Computed values

Task: estimate the r2SCAN meta-GGA result for cubic GaNTi$_{3}$ (space group Pm$\bar{3}$m, No. 221).
Answer: n(N 2p) per atom summed over filled states 4.1 and nitrogen 2p band centre (filled states only, Fermi level at zero) -5.78 eV

Task: estimate the r2SCAN meta-GGA result for orthorhombic Pd$_{2}$Si$_{2}$Zr (space group Cmc2$_{1}$, No. 36).
Answer: d$_{NN}$(Pd–Si) 2.31 Å and d$_{NN}$(Zr–Si) 2.83 Å

Q: What does r2SCAN+rVV10 shifted to the HSE06 gap give for monoclinic Br$_{6}$CaGe$_{2}$ (space group C2/m, No. 12)?
A: The long-wavelength index of refraction is 2.21, the ε$_{inf}$ is 4.91, the refractive index at 589 nm is 2.33, the zero-frequency electronic birefringence Δn(0) is 0.090, the birefringence (λ = 589 nm) is 0.109 and the Abbe number is 14.

Task: estimate the r2SCAN+rVV10 result for P6/mmm ScB2(11-20) on P42/mmc PtS(101) (remark: this method failed a lab check: work of separation).
Answer: work of separation per unit area 2.69 J m⁻²

Q: What does PET-OMat-S (machine-learned potential) give for orthorhombic AgCuMn$_{4}$Pt$_{2}$ (space group C222, No. 21)?
A: The cell volume per atom is 15 Å³ per atom.

Task: estimate the r2SCAN meta-GGA result for the dilute limit of Sb doping in orthorhombic CrNiSi (space group Pnma, No. 62) (remark: it replaces Si).
Answer: enthalpy of solution at saturation 0.99 eV and ΔV on adding the solute 12.2 Å³ per solute atom

Q: What does r2SCAN+rVV10 give for rhombohedral magnesium thiogallate (space group R$\bar{3}$m, No. 166) (T = 300 K)?
A: The κ$_{L}$ along a in a single 100 nm grain is 13 W/(m K), the lattice thermal conductivity along the b axis within a single 100 nm grain is 13 W/(m K) and the lattice thermal conductivity along the c axis within a single 100 nm grain is 0.93 W/(m K).

Task: estimate the rev-vdW-DF2 result for tetragonal Mo$_{2}$RhTa$_{3}$ (space group P4/mmm, No. 123).
Answer: cell volume per atom 16 Å³ per atom

Task: estimate the r2SCAN meta-GGA result for tetragonal O$_{5}$Pd$_{2}$Y$_{2}$ (space group P4$_{2}$/m, No. 84) (T = 300 K).
Answer: median mean free path (MFP) of heat-conducting phonons 48 nm, median speed of heat-carrying phonons 3.8 km/s and median τ of heat-carrying phonons 13 ps

Task: estimate the r2SCAN+rVV10 result for the (0001) surface of brucite Mg(OH)2 (space group P-3m1).
Answer: valence band maximum below the vacuum level 4.7 eV

Q: What does HSE06 hybrid DFT give for Ca vacancy in Ca2Ge (space group Fm-3m)?
A: The trap depth E$_{c}$ − E$_{t}$ (2+/0) is 0.64 eV, the trap level E$_{t}$ − E$_{v}$ (0/1-) is 0.51 eV and the trap depth E$_{c}$ − E$_{t}$ (0/1-) is 0.52 eV.

Task: estimate the r2SCAN+SOC result for holes in alpha-bismuth niobate.
Answer: thermopower S with 1e+18 carriers/cm³ at 300 K 702 uV/K, thermopower S with 1e+19 carriers/cm³ at 300 K 504 uV/K, thermopower S with 1e+20 carriers/cm³ at 300 K 308 uV/K and thermopower S with 1e+21 carriers/cm³ at 300 K 124 uV/K

Task: estimate the r2SCAN+U result for orthorhombic Ba$_{3}$CoO$_{9}$Ru$_{2}$ (space group Cmcm, No. 63) (T = 300 K).
Answer: phonon frequency below which 50% of the heat is carried 57 cm^-1 and phonon frequency below which 90% of the heat is carried 193 cm^-1

Q: What does r2SCAN+SOC give for tetragonal GaIr$_{2}$Mn$_{4}$Si (space group P$\bar{4}$m2, No. 115)?
A: The spin-only saturation magnetization μ₀M_s is 0.11 T.

Q: What does r2SCAN+SOC give for holes in orthorhombic cesium guanidinate (space group Pnma, No. 62)?
A: The thermopower S with 1e+18 carriers/cm³ at 600 K is 734 uV/K, the thermopower S with 1e+19 carriers/cm³ at 600 K is 536 uV/K, the thermopower S with 1e+20 carriers/cm³ at 600 K is 339 uV/K and the thermopower S with 1e+21 carriers/cm³ at 600 K is 149 uV/K.

Task: estimate the r2SCAN meta-GGA result for monoclinic silicon monotelluride (space group Cm, No. 8).
Answer: Kurtz–Perry effective second-harmonic generation coefficient d$_{KP}$ 677 pm/V, largest nonlinear optical coefficient d with fundamental and second harmonic polarised in the same direction 1557 pm/V and Miller coefficient 0.839 pm/V

Q: What does HSE06 hybrid DFT give for the silicon–vacancy complex (Si$_\text{C}$–V$_\text{C}$) in 4H-silicon carbide (space group P6$_{3}$mc, No. 186) (remark: Si_C–v_C(-2) can rearrange into a lower defect; Si_C–v_C can rearrange into a lower defect)?
A: The pair binding energy (n-type limit, E$_{F}$ = E$_{c}$, positive = bound) is 1.17 eV.

Q: What does r2SCAN meta-GGA give for CaHfZn (space group P4/nmm)?
A: The modulus of rigidity is 26.5 GPa, the Young's modulus is 68.2 GPa, the negative ratio of transverse to axial strain is 0.28, the mass per unit volume is 6.54 g/cc, the bulk modulus B is 52.8 GPa and the universal anisotropic index is 0.38.

Task: estimate the r2SCAN meta-GGA result for triclinic KO$_{6}$Os$_{2}$ (space group P$\bar{1}$, No. 2).
Answer: modulus of the Os atomic spin moment with SO coupling 0.19 Bohr magnetons

Task: estimate the r2SCAN meta-GGA result for trigonal GeO$_{6}$SrW (space group P312, No. 149).
Answer: unsigned quadrupole coupling constant (QCC) of O 2.56 MHz and highest pure quadrupole resonance frequency of oxygen 0.736 MHz

Q: What does r2SCAN+rVV10 give for 1T-molybdenum disulphide?
A: The percentage lattice strain Δa/a at 1% volume dilatation is 0.08 and the percent change in lattice parameter c per 1% change in volume is 0.83.

Q: What does DFT-LDA give for rhombohedral ordered Ge$_{0.375}$Si$_{0.625}$ (space group R3m, No. 160)?
A: The lowest q = 0 optical phonon frequency ν$_{opt}$ (minus sign if imaginary) is 61.84 cm^-1.

Q: What does r2SCAN+rVV10 give for tetragonal Cu$_{3}$Ta (space group I4/mmm, No. 139) (constrained to the TaNi$_{3}$ lattice)?
A: The density of states within about 0.2 eV of the Fermi energy is 0.586 states/eV per atom and the avg. Fermi velocity v$_{F}$ is 3.823 10⁵ m/s.

Task: estimate the r2SCAN meta-GGA result for tetragonal IrRuSi$_{2}$Sr$_{2}$ (space group P$\bar{4}$m2, No. 115).
Answer: Sr magnetic moment 0.05 Bohr magnetons

Task: estimate the r2SCAN meta-GGA result for the (001) surface plane of monoclinic ClMoO$_{4}$Tb (space group C2/m, No. 12) (remark: 4f levels left out).
Answer: valence band maximum below the vacuum level 8.6 eV

Task: estimate the r2SCAN+rVV10 result for Fm-3m RbBr(100) on I41/amd TiO2(112).
Answer: work of separation per unit area 0.236 J m⁻², shortest interatomic distance across the interface 2.57 Å and interfacial dipole -1.16 eV

Task: estimate the HSE06 hybrid DFT result for the beryllium–magnesium complex (Be$_\text{In}$–Mg$_\text{In}$) in ZB indium(III) phosphide.
Answer: pair binding energy (p-type limit, E$_{F}$ = E$_{v}$, positive = bound) 0.31 eV, pair binding energy (E$_{F}$ = E$_{v}$ + E$_{g}$/2, positive = bound) -0.29 eV, pair binding energy (n-type limit, E$_{F}$ = E$_{c}$, positive = bound) -0.29 eV and pair binding energy (neutral defects, positive = bound) 0.31 eV

Q: What does r2SCAN meta-GGA give for tetragonal Al$_{6}$NbV (space group P4/mmm, No. 123)?
A: The Nb 4d projected DOS at the Fermi level (states/eV per Nb atom) is 0.44, the V 3d projected DOS at the Fermi level (states/eV per V atom) is 0.61 and the Al 3p projected DOS at the Fermi level (states/eV per Al atom) is 0.019.

Task: estimate the r2SCAN meta-GGA result for pyrochlore yttrium dititanate (space group Fd$\bar{3}$m, No. 227).
Answer: ε$_{inf}$ 5.38, ionic dielectric constant 213, refractive index 2.32, refractive index anisotropy (Δn) 0.000, sub-bandgap reflectance 0.158 and electronic contribution to the polarizability 18.2 Å³ per formula unit
Experimentally, it has a refractive index of 2.34 (quoted bulk value).

Q: What does MACE-MPA-0 (machine-learned potential) give for rhombohedral Ge$_{2}$IrSr (space group R$\bar{3}$m, No. 166)?
A: The lowest q = 0 optical phonon frequency ν$_{opt}$ (minus sign if imaginary) is 71.85 cm^-1.

Q: What does DFT (PBEsol) give for hexagonal cesium bromide (space group P6$_{3}$/mmc, No. 194)?
A: The E$_{f}$ is -1.9 eV/atom.
Experiment gives CsBr (Pm-3m) a formation enthalpy of -405.8 kJ/mol (298.15 K, evaluated thermochemical data).

Task: estimate the MACE-MPA-0 (machine-learned potential) result for rhombohedral Cd$_{2}$Pb$_{3}$S$_{3}$Te$_{2}$ (space group R3m, No. 160).
Answer: lowest q = 0 optical phonon frequency ν$_{opt}$ (minus sign if imaginary) 26.57 cm^-1